First-principles data

When Zr4Cu3 (space group P6/mmm) is calculated with PBEsol with the coupling to phonons, the Sommerfeld coefficient γ is 73.22 mJ/(mol K²).
When the hafnium zirconium titanium oxide Hf₂ZrTiO₈ (space group Pm, monoclinic) is calculated with HSE06, the calculated widest gap near the Fermi level is 4.529 eV and the calculated gap between filled and empty levels is 4.529 eV.
We ran r²SCAN on CeBr3 (space group P63/m) and found that its calculated band gap is 1.0 eV. In the lab, CeBr3 (P63/m) shows an optical gap of 3.6 eV (film, lowest absorption peak).
When the strontium scandium thorium oxide SrSc₂ThO₆ (space group I4̄2m, tetragonal) is calculated with r²SCAN, the magnetic moment is 0.0 μB per atom.
When the tantalum niobium phosphide TaNbP₂ (space group Pc, monoclinic) is calculated with PET-OMAD-S (machine-learned potential), the formation energy is -1.1 eV per atom.
When the manganese titanium fluoride MnTiF₅ (space group C2/c, monoclinic) is calculated with r2SCAN+U, the density is 3.47 g/cm³ and the energy above competing phases is 40 meV/atom.
When GaSe grown at 600 °C (anion share 1) with Be at a doping level of 10^18 cm⁻³ is calculated with VASP (PBEsol) (remark: in holes, at the solubility limit), the log10 of the doping limit per cm³ is 16.91.
When Ca1 H1 Mn1 P1 (space group P4/nmm, tetragonal) is calculated with r²SCAN, the electron effective mass is 1.51 electron masses.